DFT results

crystal & space group & system & expt. & functional & remark & computed bandgap [eV] \\
\hline
MgO & Fm$\bar{3}$m & - & band gap = 7.83 eV (rock salt) & evGW0@PBEsol & - & 7.75 \\
BaHfTe$_3$ & Pnma & - & - & r2SCANh & - & 0.50 \\
BaZnO$_2$ & Cmcm & (010) biaxial strain, ε$_∥$ = +2%, ε$_⊥$ = 0 & - & DD-r2SCANH & - & 4.73 \\
Heusler Co$_2$MnGa & - & uniaxial [110] strain of +0.8% & unstrained Co2MnGa (Fm-3m): band gap = 0 eV (a metal, no gap) & PBEsol+DMFT & - & 0.00 \\
ordered Ba$_{0.2}$Ca$_{0.8}$Te$_{0.6}$Se$_{0.4}$ & Cm & - & - & optB88-vdW & - & 1.81 \\
Ta2V2WMo & P4mm & - & - & DFT-HSE06 & - & 0.00 \\
Sr$_2$Cu$_2$CoO$_2$S$_2$ & I4/mmm & - & - & GW (G0W0@r2SCAN) & - & 1.85 \\
Li3AsO4·8H2O & P1 & - & - & DFT-HSE06 & - & 6.47 \\
CaPdTeO$_6$ & P$\bar{3}$1c & - & - & HSE06 with spin-orbit coupling & - & 3.59 \\
SrPb$_2$O$_3$ & Pnma & - & - & HSE06+D3 & - & 2.61 \\
C$_4$H$_{14}$Cl$_2$NO$_8$Sm & P2$_1$ & - & - & DFT-HSE06 & 4f levels left out & 6.49 \\
SmCrTeO$_6$ & P$\bar{3}$1c & - & - & DFT-HSE06 & 4f levels left out & 4.48 \\
SrLa$_2$Mn$_2$O$_7$ & I4mm & - & - & r2SCAN+U & - & 0.00 \\
ScIn & P4/mmm & - & - & DFT-r2SCAN & - & 0.00 \\
HgSi32C32 & P-3m1 & - & - & DFT-HSE06 & - & 0.33 \\
Pt$_3$Ni$_3$PdSi$_2$ & I$\bar{4}$m2 & 6 GPa & - & AM05 & - & 0.00 \\
Y16C7BiS8 & P-1 & - & - & DFT-HSE06 & - & 0.00 \\
In2Se & Cmcm & on the lattice of In2Te & - & DFT-PBEsol & - & 0.00 \\
C$_{20}$H$_{26}$N$_4$NiO$_8$ & P$\bar{1}$ & - & - & DFT-HSE06 & - & 3.48 \\
CaMg$_3$Bi$_3$ & R$\bar{3}$ & - & - & DFT-HSE06 & - & 0.00 \\
C$_{13}$H$_{11}$N$_3$OS & P$\bar{1}$ & - & - & DFT-HSE06 & - & 3.73 \\
PbHg$_3$ZnS$_5$ & R3m & - & - & HSE12s+SOC & - & 0.92 \\
Cs2Mg(SeO3)2 & R-3m & - & - & DFT-r2SCAN & - & 5.06 \\
La$_3$ZnO & Pm$\bar{3}$m & - & - & r2SCAN+rVV10 & - & 0.00 \\
ordered MgHf$_{0.5}$Zr$_{0.5}$N$_2$ & P2/m & biaxial ε$_∥$ = -2%, (001) plane & - & DFT-HSE06 & - & 1.95 \\
C$_{18}$H$_{16}$N$_2$O$_2$ & P$\bar{1}$ & - & - & r2SCAN+rVV10 & - & 2.15 \\
NiVO(PO4)2 & Pnma & - & - & DFT-HSE06 & - & 1.34 \\
Rb$_3$Ac$_2$NpSe$_6$ & C2/m & - & - & DFT-HSE06 & - & 2.27 \\
PbCd$_5$O$_2$(OH)$_6$F$_4$ & P1 & - & - & GW (G0W0@HSE06) & - & 3.43 \\
Sc$_5$Rh$_6$Ga(001) & Immm & 20.0 Å thin film & - & GAM & - & 0.00 \\
In$_3$BAs$_4$ & R$\bar{3}$m & 6 GPa & - & DFT-HSE06 & - & 0.00 \\
ordered Zn$_2$Ta$_{0.5}$Nb$_{0.5}$N$_3$ & Cm & - & - & DFT-HSE06 & - & 3.40 \\